DFT results

Within r²SCAN, CuSc₃C₂ (space group P6₃/mmc) is found to have a shear modulus of 52.7 GPa, a Young's modulus of 134 GPa, a Poisson ratio of 0.27, a density of 4.05 g/cm³, a hydrostatic bulk modulus of 94.5 GPa and a universal anisotropy index of 0.26.
orthorhombic TaLaO₄ was studied in r²SCAN, where its shear modulus equals 71.7 GPa, its Young's modulus equals 184 GPa, its Poisson ratio equals 0.28, its density equals 7.76 g/cm³, its hydrostatic bulk modulus equals 127 GPa and its universal anisotropy index equals 1.0.
MnFeSi2 (space group P4/mmm) was studied in r²SCAN, where its shear modulus equals 116 GPa, its Young's modulus equals 299 GPa, its Poisson ratio equals 0.29, its density equals 6.66 g/cm³, its hydrostatic bulk modulus equals 239 GPa and its universal anisotropy index equals 0.04.
Ba6Pd3Au (space group P21/m) was studied in r²SCAN, where its shear modulus equals 8 GPa and its Young's modulus equals 21 GPa.
Within r²SCAN, Co₃LaSi₂ (space group P6/mmm) is found to have a shear modulus of 98.2 GPa, a Young's modulus of 246 GPa, a Poisson ratio of 0.25, a density of 7.22 g/cm³, a hydrostatic bulk modulus of 163 GPa and a universal anisotropy index of 0.03.
In₂CuTe₄ (space group C2/m) was studied in r2SCAN+rVV10, where its shear modulus equals 16.1 GPa, its Young's modulus equals 40.9 GPa, its Poisson ratio equals 0.27, its density equals 6.43 g/cm³, its hydrostatic bulk modulus equals 23.7 GPa and its universal anisotropy index equals 2.2.
Within r²SCAN, Bi₂B₈O₁₅ (space group P2₁) is found to have a shear modulus of 21.3 GPa, a Young's modulus of 51.3 GPa, a Poisson ratio of 0.20, a density of 4.10 g/cm³, a hydrostatic bulk modulus of 16.0 GPa and a universal anisotropy index of 13.
Within r2SCAN+rVV10, Mn₂CaSb₂ (space group P3̄m1) is found to have a shear modulus of 27.8 GPa, a Young's modulus of 70.0 GPa, a Poisson ratio of 0.26, a density of 5.03 g/cm³, a hydrostatic bulk modulus of 48.3 GPa and a universal anisotropy index of 0.41. Experiment gives it a bulk modulus of 42 GPa (single crystal, single-crystal XRD in a diamond anvil cell below 5.4 GPa).
Mg2Rh3In (space group Cmmm) was studied in r²SCAN, where its shear modulus equals 75.4 GPa, its Young's modulus equals 193 GPa, its Poisson ratio equals 0.28, its density equals 8.52 g/cm³, its hydrostatic bulk modulus equals 144 GPa and its universal anisotropy index equals 0.24.
Within r2SCAN+rVV10, Bi₃AlSr₃ (space group Cmce) is found to have a shear modulus of 18.7 GPa, a Young's modulus of 47.5 GPa, a Poisson ratio of 0.27, a density of 6.07 g/cm³, a hydrostatic bulk modulus of 34.6 GPa and a universal anisotropy index of 0.18.
W2OsRh3 (space group Pmn21) was studied in r²SCAN, where its shear modulus equals 162 GPa and its Young's modulus equals 416 GPa.
Al₄Pt₂Fe (space group R3̄m) was studied in r²SCAN, where its shear modulus equals 71.4 GPa, its Young's modulus equals 186 GPa, its Poisson ratio equals 0.30, its density equals 8.79 g/cm³, its hydrostatic bulk modulus equals 155 GPa and its universal anisotropy index equals 0.08.